crystal; symmetry; system; theory; result; measured
K6ICl5; C2/m; -; r²SCAN+rVV10; calculated band gap 5.06 eV; -
LaRhAl; P-62m; -; DFT (r2SCAN); states at the Fermi level 0.84 per eV per atom; -
BaPtZn3; Imma; -; DFT (r2SCAN); mean interband ε2 from 800 to 2500 nm 29; -
NiInCr4Se8; F-43m; at 600 K; DFT (r2SCAN); "median free path (heat carriers) 43 nm; median speed (heat carriers) 2.2 km/s; median lifetime (heat carriers) 14 ps"; -
(010) ScNiGe surface; Pnma; 8.1 Å film; DFT (r2SCAN); surface energy 1.81 J/m²; -
La2NiRu; Amm2; -; DFT (r2SCAN); resistivity times mean free path along worst axis 60.0 ×10⁻¹⁶ Ω m²; -
trirutile CoSb2O6; -; -; r²SCAN0; calculated least direct gap 3.42 eV; optical gap 1.82 eV (powder, UV-visible spectroscopy)
Hf4Zr2FeAs2; Amm2; -; SOGGA; density of states within about 0.2 eV of the Fermi level 0.860 states/eV per atom; -